Simulation summary

[DFT-HSE06] wurtzite-stannite Cu2ZnSiSe4: density = 5.171 g/cm³, mean distance to the nearest neighbour = 2.344 Å, lattice constant a = 7.776 Å, lattice constant b = 6.834 Å, lattice constant c = 6.484 Å, mean distance from Se to its 4 nearest neighbours = 2.413 Å; vs observed: density = 5.25 g/cm³ (orthorhombic, calculated from lattice parameters), a = 7.83, b = 6.737, c = 6.449 Å (295 K, X-ray powder diffraction, on the paper's own axes)
[r2SCAN+rVV10] amorphous Ge–Sb–Te–Se (28 at.% Ge, 16 at.% Sb, 29 at.% Te and 27 at.% Se) (remark: a learned potential made the glass): density = 5.25 g/cm³
[DFT-r2SCAN] Ba2CuCoN2 (Cmcm): density = 5.59 g/cm³, energy above competing phases = 21 meV/atom, cohesive energy = 4.21 eV/atom, states at Fermi level = 0.04 per eV per atom
[r2SCAN+rVV10] Nb2MnH2 (P-3): density = 7.03 g/cm³, energy above competing phases = 143 meV/atom, cohesive energy = 4.43 eV/atom, states at Fermi level = 0.33 per eV per atom
[DFT-r2SCAN] Ag2HgGeSeS3 (Cm): density = 5.77 g/cm³, energy above competing phases = 14 meV/atom, cohesive energy = 2.96 eV/atom
[DFT-HSE06] Ba4ZrTi3O12 (I4mm): density = 6.12 g/cm³, energy above competing phases = 7 meV/atom
[DFT-r2SCAN] NiCu5Be7 (R3m): density = 6.05 g/cm³, energy above competing phases = 52 meV/atom, cohesive energy = 4.03 eV/atom, states at Fermi level = 0.31 per eV per atom
[DFT-r2SCAN] amorphous Fe–Co–Ga–Ta (65 at.% Fe, 14 at.% Co, 11 at.% Ga and 10 at.% Ta) (remark: a learned potential made the glass): density = 9.192 g/cm³, mean coordination = 12.625, mean bond length = 2.628 Å, formation energy = 0.054 eV/atom